| Compound | Space group | System | Method | Atomic volume [A^3/atom] | measured |
|---|---|---|---|---|---|
| O4PdS | C2/c, monoclinic | - | r2SCAN meta-GGA | 14.2 | - |
| ordered In0.5Al0.5P0.25As0.75 | P-4m2, tetragonal | - | r2SCAN meta-GGA | 24.9 | - |
| Cu2O24P6SnV3 | P1, triclinic | - | r2SCAN+U | 12.3 | - |
| Ta2PdSe4S2 | C2/m | - | r2SCAN+rVV10 | 21.5 | - |
| Ba2CoGe2O7 | C2/c, monoclinic | - | r2SCAN+U | 16.0 | Ba2CoGe2O7 (P-421m): volume = 16.32 Å³/atom (300 K, diffraction) |
| AgCl2Se6 | P-1, triclinic | - | r2SCAN+rVV10 | 25.3 | - |
| Ca2CuNSn | P4/mmm, tetragonal | - | GGA-PBEsol | 19.3 | - |
| AgCd3 | Cmmm, orthorhombic | - | HSE12s | 20.6 | - |
| C7Cr8Ir | P-6m2, hexagonal | - | GGA-PBEsol | 8.6 | - |
| hcp Fe | P6_3/mmc, hexagonal | [1-100] axis strained uniaxially by +3% | r2SCAN meta-GGA | 10.0 | unstrained Fe (Im-3m): volume = 11.78 Å³/atom (diffraction) |
| Ge2Li3Rh6Si | Immm, orthorhombic | - | r2SCAN+rVV10 | 12.2 | - |
| Ti2HgN | P63/mmc | - | GGA-PBEsol | 13.8 | - |